Computed values

- Rb<sub>2</sub>CdCl<sub>3</sub>F in Immm: HSE06 theoretical least direct gap 5.38 eV, theoretical band gap with spin-orbit coupling 4.98 eV
- In<sub>2</sub>S<sub>5</sub> in Cc: r²SCAN+rVV10 and r²SCAN electron Frohlich coupling 1.58, electron polaron binding 29 meV, electron polaron mass 0.44 m_e, mean longitudinal polar phonon 18 meV
- ScPSe3S in P-1, S vacancy: r²SCAN+rVV10 with HSE06 band edges (remark: further charges may be stable) transition level above valence band (+2/0) 0.30 eV, transition level below conduction band (+2/0) 1.70 eV
- TlBa22BiTh8S56 in Cm: r²SCAN+rVV10 formation energy -1.94 eV/atom
- KO in Cmce, -0.75% uniaxial strain along [100]: r2SCAN volume 18.8 Å³/atom [experiment: unstrained KO (Cmce): volume 19.10 Å³/atom (diffraction)]
- CaAcAgTe<sub>3</sub> in P2<sub>1</sub>/m, calcium-site vacancy: HSE06 transition level above valence band (-1/-2) 0.43 eV, transition level below conduction band (-1/-2) 1.05 eV
- ZnS(110) [F-43m] covered by BiVO<sub>4</sub>(010) [Pbcn]: r²SCAN+rVV10 with HSE06 band edges valence offset (film less substrate) -1.66 eV, conduction offset (film less substrate) -1.51 eV
- CrSnAsO<sub>6</sub> in P4<sub>2</sub>nm: r²SCAN+U Curie Weiss temperature -1.6 K
- TiSi3C4 in P3m1, at 2.5 GPa: r2SCAN theoretical band gap 1.21 eV
- C<sub>6</sub>H<sub>8</sub>FeN<sub>10</sub>O<sub>2</sub>S<sub>2</sub> in C2/c: r²SCAN+rVV10 states at the Fermi level per eV per atom of its element (Fe 3d) 1.30, states at the Fermi level per eV per atom of its element (C 2p) 0.067, states at the Fermi level per eV per atom of its element (O 2p) 0.016, states at the Fermi level per eV per atom of its element (N 2p) 0.11, states at the Fermi level per eV per atom of its element (H 1s) 0.001, states at the Fermi level per eV per atom of its element (S 3p) 0.038
- MgCrSe<sub>2</sub> in P4/mmm, at 300 K: r2SCAN (remark: metallic, and in good metals electrons carry most of the heat; the lattice part leaves out scattering by electrons, so may be too high) lattice thermal conductivity (a) 7.4 W/(m K), lattice thermal conductivity (b) 7.4 W/(m K), lattice thermal conductivity (c) 6.6 W/(m K)
- Sn<sub>3</sub>TeS<sub>8</sub> in R-3m: r²SCAN+rVV10 bulk over shear modulus 1.69, longitudinal sound speed 3.74 km/s, transverse sound speed 2.15 km/s, mean sound speed 2.39 km/s, Debye temperature 248 K, minimum lattice thermal conductivity 0.54 W/(m K)
- Si in P21/m: rVV10 volume 21.3 Å³/atom [experiment: Si (Fd-3m): volume 20.02 Å³/atom (300 K, diffraction)]
- Co<sub>3</sub>Cu<sub>4</sub> in R3m: PET-OMat-S (machine-learned potential) bulk modulus 162 GPa
- Sc2SeS2 in Immm, electrons: HSE06+SOC highest power factor over relaxation time (300 K) 17 ×10¹⁰ W/(m K² s), highest power factor over relaxation time (600 K) 47 ×10¹⁰ W/(m K² s), highest power factor over relaxation time (900 K) 77 ×10¹⁰ W/(m K² s)
- Heusler Ni<sub>2</sub>VSn: r²SCANh volume 13.6 Å³/atom [experiment: volume 13.74 Å³/atom (diffraction)]
- Ca<sub>2</sub>MgRh<sub>4</sub>Ga<sub>3</sub> in P-4m2: r2SCAN unscreened plasma energy of free electrons 3.38 eV, least unscreened plasma energy over polarisations 2.72 eV, lowest plasmon 12.71 eV, plasmonic quality −ε1/ε2 at 633 nm 0.37, sunlight absorbed by an opaque piece 37 %, daylight through a 10 nm film 28 %
- LaRh(010) [Cmcm] on PtP<sub>2</sub>(100) [Pa-3]: r²SCAN+rVV10 shortest distance across 2.38 Å, interface dipole -2.68 eV
- TaInS<sub>2</sub> in P-6m2, +1.2% uniaxial strain along [0001]: WC volume 20.6 Å³/atom
- G-phase MnAl<sub>12</sub>, at 600 K: r2SCAN (remark: metallic, and in good metals electrons carry most of the heat; the lattice part leaves out scattering by electrons, so may be too high) lattice thermal conductivity 3.0 W/(m K), isotopically pure lattice thermal conductivity 3.0 W/(m K), lattice thermal conductivity in 100 nm grains 2.7 W/(m K), lattice thermal diffusivity 1.2 mm²/s, isochoric heat capacity 2.52 MJ/(m³ K), heat capacity weighted anharmonic linewidth percent of frequency 3.3
- CoRh<sub>2</sub> in P4/nmm: r2SCAN electrons per atom (filled shells, Co 3d) 7.6, band centre from the Fermi level (filled shells, Co 3d) -3.06 eV, electrons per atom (filled shells, Rh 4d) 8.2, band centre from the Fermi level (filled shells, Rh 4d) -3.06 eV
- rocksalt PbTe in Fm-3m: r²SCAN+SOC (remark: The undoped crystal's own electrons and holes change the coefficient by 10 μV/K or more up to 10¹⁸ per cm³ at 300 K, up to 10¹⁹ at 600 K and up to 10²⁰ at 900 K, and the second set's often at heavier doping and lower temperature too. Those values hang on the gap, and on giving electrons and holes the same relaxation time. r2SCAN usually makes a gap too narrow. HSE06 gives these bands a gap of 0.20 eV) undoped Seebeck coefficient (300 K) -30 μV/K, undoped Seebeck coefficient (600 K) -17 μV/K, undoped Seebeck coefficient (900 K) -1 μV/K
- gamma-TeO<sub>2</sub>: r2SCAN magnetic moment 0.00 μB/atom
- Ag2Te2S in C2/m: LDA volume 25.4 Å³/atom